| Formula | Space group | System | Functional | Average volume per atom [Å³ per atom] | observed |
|---|---|---|---|---|---|
| AgCuInCl6 | C2 | - | DFT (r2SCAN) | 23.2 | - |
| Ba3Ge2N2 | P21/m | - | r²SCAN+rVV10 | 25.6 | volume 25.83 Å³/atom (diffraction) |
| Ag2ZnCoS3 | Cc | - | r²SCAN+rVV10 | 19.3 | - |
| cesium lead tribromide | R-3c, rhombohedral | (0001)-plane biaxial strain: +1.5% | DFT-LDA | 37.5 | unstrained CsPbBr3 (Pnma): volume 39.83 Å³/atom (diffraction) |
| Ta<sub>2</sub>OsB<sub>2</sub> | P4/mnc, tetragonal | - | DFT (r2SCAN) | 11.9 | - |
| Mg2AsP7 | P1 | - | DFT-LDA | 19.5 | - |
| LaInTe | P4/nmm, tetragonal | - | r²SCAN+rVV10 | 30.7 | - |
| MnPd | P4/mmm, tetragonal | +1.5% uniaxial strain parallel to [001] | optB86b-vdW | 14.3 | unstrained MnPd (P4/mmm): volume 14.84 Å³/atom (diffraction) |
| Ge<sub>5</sub>S<sub>2</sub>Se<sub>3</sub> | I4/mmm, tetragonal | - | hybrid DFT (HSE06) | 21.6 | - |
| Fe3Zn3As4 | Cm | - | r²SCAN+rVV10 | 18.5 | - |
| Tm<sub>5</sub>Ir<sub>4</sub>Ge<sub>10</sub> | P4/mbm, tetragonal | - | DFT (r2SCAN) | 18.6 | - |
| CeOsSi3 | I4mm | - | DFT (r2SCAN) | 17.7 | - |
| orthorhombic Tl2SrTiSe4 | P21212, no. 18 | - | r²SCAN+rVV10 | 29.3 | - |
| NiCu<sub>3</sub> | I4/mmm, tetragonal | - | DFT (r2SCAN) | 11.1 | - |
| Al<sub>2</sub>Ga<sub>2</sub>SiO<sub>8</sub> | C2/m, monoclinic | - | DFT (r2SCAN) | 9.9 | - |
| Hg<sub>3</sub>BeSe<sub>4</sub> | I-42m, tetragonal | - | r²SCAN+rVV10 | 25.3 | - |
| PrBe<sub>13</sub> | Fm-3c, cubic | - | DFT (r2SCAN) | 9.9 | - |
| Lu3Co2Si3 | Cmcm | - | DFT (r2SCAN) | 16.9 | - |
| Hg<sub>2</sub>SiGeP<sub>4</sub> | I-4, tetragonal | - | WC | 21.7 | - |
| EuGe<sub>15</sub>SiTe<sub>31</sub> | P1, triclinic | - | r²SCAN+rVV10 | 33.4 | - |
| Ga2Te3 | Imm2 | - | r²SCAN+rVV10 | 31.3 | - |
| Tl<sub>2</sub>PaI<sub>2</sub>Br<sub>4</sub> | C2/m, monoclinic | - | r²SCAN+rVV10 | 37.3 | - |
| Sc4AuAg2Cd | R-3m | - | hybrid DFT (HSE06) | 20.4 | - |
| SrRhSb | Pnma, orthorhombic | - | DFT (r2SCAN) | 23.7 | - |